Computed values

At the DD-r2SCANH with spin-orbit coupling level, Mg2HgS3 in Cmc21 shows a calculated band gap of 3.66 eV.

As measured, ErP (Fm-3m) has an ordered moment of 5.7 μB (powder, for Er, neutron diffraction). At the WC level, rock-salt ErP (remark: not the ground state; doubtful: the run may have ended in a false, metastable or unconverged electronic or spin state) shows an electronic density of states near the Fermi level (within about 0.2 eV) of 8.389 states/eV per atom, an average v$_{F}$ of 0.356 10⁵ m/s, a degree of spin polarisation around E$_{F}$ of -95.82 % and a largest atomic spin magnetic moment of 2.675 Bohr magnetons.

According to r2SCAN with HSE06 band edges, an Y antisite on the Rb site (Y$_{Rb}$) in O2 Rb1 Y1 in R$\bar{3}$m, rhombohedral (remark: further charges may be stable) has a no. of unpaired e⁻ (charge +2) of 0.00, a no. of unpaired e⁻ (charge +1) of 1 and a no. of unpaired e⁻ (charge 0) of 2.

According to DFT (PBEsol), F6 In1 Sb1 in C2/m, monoclinic (+2.25% shear deformation between [100] and [010]) has an average high-frequency dielectric constant of 2.787 and an orientationally averaged refractive index in the long-wavelength limit of 1.669.

According to r2SCAN+rVV10, Sr2Mn2OTe2F2 in I4/mmm (-1.5% uniaxial strain along [110], other dimensions held) has a calculated E$_{g}$ (direct) of 1.341 eV.

At the r2SCAN+rVV10 level, Cd4 Hg1 Se5 in R3m, rhombohedral shows a number of electrons in occupied 5d states per Hg atom of 10, a DOS-weighted average of E − E$_{VBM}$ over occupied Hg 5d states of -6.38 eV, a number of electrons in occupied 4d states per Cd atom of 10, a DOS-weighted average of E − E$_{VBM}$ over occupied Cd 4d states of -8.07 eV, a number of electrons in occupied 4p states per Se atom of 5.1 and a DOS-weighted average of E − E$_{VBM}$ over occupied Se 4p states of -2.21 eV.

At the TASK level, Hf2NbAl in Cmcm shows an electronic density of states near the Fermi level (within about 0.2 eV) of 0.670 states/eV per atom.

According to r2SCAN+rVV10, Sr2CaPd3Sb4 in P-4m2 has a ⟨ε$_{2}$^inter⟩ (800–2500 nm) of 23.